{"compound": "AgCuHgSiSe4", "space_group": "I-4", "system": "vacant Si site", "method": "r²SCAN with HSE06 band edges", "remark": "further charges may be stable", "emission width at 300 K (hole capture at charge +1) [eV]": 0.24}
{"compound": "GeAs4Se7", "space_group": "P-3m1", "system": "As vacancy, site 2d at 1/3 2/3 0.16", "method": "r²SCAN+rVV10 with HSE06 band edges", "transition level above valence band (0/-1) [eV]": 0.00, "transition level below conduction band (0/-1) [eV]": 0.73, "transition level above valence band (-1/-2) [eV]": 0.00, "transition level below conduction band (-1/-2) [eV]": 0.73, "transition level above valence band (-2/-3) [eV]": 0.01, "transition level below conduction band (-2/-3) [eV]": 0.73}
{"compound": "Sc2WB6", "space_group": "P6/mmm", "method": "r²SCAN", "interband ε2 (0.5 eV)": 43, "interband ε2 (0.75 eV)": 37, "interband ε2 (1 eV)": 33, "interband ε2 (1.25 eV)": 30, "interband ε2 (1.5 eV)": 26, "interband ε2 (2 eV)": 21}
{"compound": "CrRu2Ir5", "space_group": "Fmm2", "system": "193Ir Mössbauer effect", "method": "r²SCAN", "mean isomer shift against Ir metal [mm/s]": 0.59}
{"compound": "hcp aluminum", "space_group": "P63/mmc", "system": "-0.8% uniaxial strain along [0001]", "method": "PET-OMat-S (machine-learned potential)", "volume [Å³ per atom]": 16.5, "experimental value": "unstrained Al (Fm-3m): volume 16.41 Å³/atom (diffraction)"}
{"compound": "K3ZnF6", "space_group": "P-1", "system": "+3% biaxial strain in the (001) plane, other dimensions held", "method": "r²SCAN", "energy relative to the unstrained cell [meV/atom]": 6.867, "mean in-plane stress, positive in tension [GPa]": 2.043}
{"compound": "SrScAg2Ga2", "space_group": "P-3m1", "method": "TPSS", "density of states within about 0.2 eV of the Fermi level [states/eV per atom]": 0.503}
{"compound": "C12H17NS2", "space_group": "P21", "method": "r²SCAN+rVV10 shifted to the HSE06 gap", "refractive index at long wavelengths": 1.78, "electronic permittivity": 3.18, "refractive index at 589 nm": 1.82, "birefringence at long wavelengths": 0.139, "birefringence at 589 nm": 0.162, "Abbe number": 28}